| Compound | Symmetry | Functional | Estimated Ce³⁺ 5d→4f emission energy [eV] |
|---|---|---|---|
| orthorhombic Gd<sub>2</sub>Si<sub>2</sub>O<sub>7</sub> | Pnma | an estimate of Ce³⁺'s light (PBEsol ΔSCF and a learned potential's force constants, scaled to measurement) | 3.54 |
| CsSrBr3 | Pnma | an estimate of Ce³⁺'s light (PBEsol ΔSCF and a learned potential's force constants, scaled to measurement) | 3.54 |